Simulation summary

* monoclinic LiPd<sub>3</sub>Si<sub>2</sub> (space group P2<sub>1</sub>/m), (101) surface: r²SCAN (remark: perhaps lowered by a distortion) specific surface energy 0.89 J/m^2
* TaCo4Al5 (space group P4/mmm): r²SCAN worst-axis ρ<sub>0λ</sub> 20.4 ×10⁻¹⁶ Ω m²
* CaAl2Si2-type BaMg2As2 (space group P-3m1): HSE06 with spin–orbit coupling Seebeck coefficient S of the undoped material at 900 K -270 uV/K
* rhombohedral S (space group R-3), at 0.5 GPa: r2SCAN+D3(BJ) hole eff. mass (directional harmonic avg.) 2.216 m_e
* BaHfSi3O9 (space group P-6c2), Er on Ba's site: r2SCAN with HSE06 band edges ZPL (h⁺ capture at q = 0) 5.27 eV, relaxation energy E<sub>rel</sub> (hole capture, initial charge 0) 0.90 eV, mean phonon energy E<sub>ph</sub> for capture of a hole by the 0 charge state 69 meV, lower-bound estimate of the Huang–Rhys parameter S for hole trapping in charge state 0 13.1, ΔE<sub>b</sub> (classical, nonradiative hole capture, q = 0) 5.28 eV, peak emission energy E<sub>em</sub> for hole capture at charge 0 (if radiative) 4.37 eV
* monoclinic ordered In<sub>0.75</sub>Al<sub>0.25</sub>N (space group Cm), holes: HSE06 with spin–orbit coupling S (300 K, doping 1e+18 cm⁻³) 515 uV/K, S (300 K, doping 1e+19 cm⁻³) 320 uV/K, S (300 K, doping 1e+20 cm⁻³) 151 uV/K, S (300 K, doping 1e+21 cm⁻³) 89 uV/K
* orthorhombic Ca<sub>2</sub>ZnMoN<sub>4</sub> (space group Pmn2<sub>1</sub>): r²SCAN (remark: signs depend on the cell's orientation) ionic contribution to the Pockels coefficient r<sub>33</sub> 0.99 pm/V, ionic contribution to the Pockels coefficient r<sub>23</sub> -0.19 pm/V, ionic contribution to the Pockels coefficient r<sub>42</sub> 0.06 pm/V, ionic contribution to the Pockels coefficient r<sub>13</sub> -0.15 pm/V, ionic contribution to the Pockels coefficient r<sub>51</sub> -0.06 pm/V
* TaPd2Cu2 (space group C2/m): r²SCAN electric field gradient V<sub>zz</sub> at Ta 12.9 ×10²¹ V/m², electric field gradient asymmetry η at the tantalum nucleus 0.35, magnitude of the Ta quadrupole coupling constant 990 MHz, highest nuclear quadrupole resonance frequency of tantalum 210 MHz, electric field gradient V<sub>zz</sub> at Pd -5.80 ×10²¹ V/m², electric field gradient asymmetry η at the palladium nucleus 0.16
* Y3Mg3Pd2Zn (space group P-62m): r²SCAN wavelength of the dip in R(λ) 410 nm, reflectivity at the dip 52 %
* triclinic ScBr<sub>2</sub>Cl (space group P1): rVV10 cell volume per atom 28.8 Å^3/atom
* hexagonal Ca<sub>3</sub>AgAl<sub>3</sub>Sn<sub>2</sub> (space group P-62m): r²SCAN electric field gradient V<sub>zz</sub> at Al -1.08 ×10²¹ V/m², electric field gradient asymmetry η at the aluminum nucleus 0.01, magnitude of the Al quadrupole coupling constant 3.82 MHz, highest nuclear quadrupole resonance frequency of aluminum 1.15 MHz, electric field gradient V<sub>zz</sub> at Sn -21.4 ×10²¹ V/m², electric field gradient asymmetry η at the tin nucleus 0.00
* cubic Li<sub>2</sub>AuSb (space group F-43m): r²SCAN (remark: metallic, and in good metals electrons carry most of the heat) B/G ratio 2.41, longitudinal acoustic velocity 3.47 km/s, transverse sound velocity 1.79 km/s, average speed of sound 2.01 km/s, Θ<sub>D</sub> 230 K, lower limit of lattice thermal conductivity 0.58 W/(m·K)
* amorphous Si4O5N2, interstitial N: HSE06 (remark: this method missed its lab check in oxides; a learned potential made the glass; HSE06 spreads holes too much in silica; often inside a band) std. dev. over sites, vertical level vs. VBM, 0 → +1 0.51 eV
* cubic bismuth orthogermanate (space group I-43d), neutral O vacancy, O-rich: r²SCAN ΔE<sub>f</sub> without atomic relaxation 4.20 eV, change in net magnetisation 0.0 Bohr magnetons
* monoclinic MgPd<sub>4</sub>Pt<sub>2</sub> (space group C2/m): r²SCAN cell volume per atom 15.1 Å^3/atom
* Fe10O11F9 (space group Pm): HSE06 calculated bandgap energy 1.90 eV
* trigonal CaPd<sub>6</sub>Bi<sub>2</sub> (space group P-3m1): r²SCAN real dielectric function ε<sub>1</sub>(633 nm) -6.6, dielectric loss factor ε″ at 633 nm wavelength 16
* cubic Sc<sub>4</sub>Si<sub>3</sub> (space group I-43d): r²SCAN B<sub>0</sub> 89 GPa
* Hg<sub>0.375</sub>Cd<sub>0.625</sub>Se<sub>0.625</sub>Te<sub>0.375</sub>/Hg<sub>0.25</sub>Zn<sub>0.0625</sub>Cd<sub>0.6875</sub>Te heterojunction on CdTe(001): HSE06 with spin–orbit coupling E<sub>c</sub>(second layer) - E<sub>c</sub>(first layer) 0.554 eV, E<sub>v</sub>(first layer) - E<sub>v</sub>(second layer) -0.126 eV, calculated band gap of the first layer 0.393 eV, calculated band gap of the second layer 0.821 eV
* MgCd4S5 (space group I-4), interstitial S, in the growth that favours it most: r2SCAN+rVV10 with HSE06 band edges defect formation energy at mid-gap 1.48 eV
* triclinic BaCuO<sub>2</sub>(O<sub>2</sub>) (space group P-1), for T = 300 K: r²SCAN force from third-order IFCs as % of that from second-order IFCs at classical thermal displacements 19
* Ag (111) on Ti<sub>2</sub>GaC (0001): r2SCAN+rVV10 work of interfacial separation 3.28 J/m^2, closest atomic contact across the interface 2.61 Å, work function difference (film minus the substrate) -0.393 eV
* monoclinic Cd<sub>2</sub>OS (space group Cm): r²SCAN maximum phonon frequency 468 cm^-1, highest longitudinal-optic mode frequency at the Brillouin zone centre 468 cm^-1, phonon band centre 210 cm^-1, Debye temperature from the mean phonon frequency 403 K, max. phononic bandgap width 56 cm^-1, ZPE 39.1 meV per atom
* cubic BaTiO3 (space group Pm-3m): r2SCAN+D3(BJ)-ATM cell volume per atom 12.7 Å^3/atom; vs experimental value: volume = 13.14 Å³/atom (298 K, diffraction)
* monoclinic Sr<sub>5</sub>RhAg (space group P2<sub>1</sub>/m): r²SCAN worst-axis ρ<sub>0λ</sub> 65.4 ×10⁻¹⁶ Ω m²
* Zr2Sb2S7 (space group Imm2): HSE06 calculated direct band gap 1.66 eV, calculated band gap including spin-orbit coupling 1.60 eV, calculated lowest direct energy gap with spin–orbit effects 1.66 eV
* tetragonal Cu<sub>3</sub>GeTe<sub>4</sub> (space group I-42m), (112) surface: r2SCAN+rVV10 specific surface energy 0.56 J/m^2
* Zn2InNS2 (space group Cmc21): r2SCAN+rVV10 calculated density 4.99 g/cm³, formation energy ΔE<sub>cp</sub> relative to the most competing phases 34 meV per atom, energy of cohesion 3.49 eV/atom
* Sn(Se<sub>1−x</sub>O<sub>x</sub>)<sub>2</sub> (x = 0.0305) (space group P-3m1), random alloy: r2SCAN+rVV10 cell volume per atom 26.1 Å^3/atom
* orthorhombic La<sub>2</sub>NiSe (space group Cmcm): r2SCAN+rVV10 imaginary part of the interband dielectric function at 0.5 eV 78, imaginary part of the interband dielectric function at 0.75 eV 40, imaginary part of the interband dielectric function at 1 eV 31, imaginary part of the interband dielectric function at 1.25 eV 20, imaginary part of the interband dielectric function at 1.5 eV 12, imaginary part of the interband dielectric function at 2 eV 11
* monoclinic CaSn<sub>3</sub>O(PO<sub>4</sub>)<sub>3</sub> (space group P2<sub>1</sub>/m): r²SCAN DOS at E<sub>F</sub> with SOC 0.05 per eV per atom
* cubic ScAgZn<sub>4</sub> (space group F-43m): r²SCAN mean Bader effective charge Q<sub>B</sub> of Sc 1.52 e, mean Bader effective charge Q<sub>B</sub> of Ag -0.35 e, mean Bader effective charge Q<sub>B</sub> of Zn -0.29 e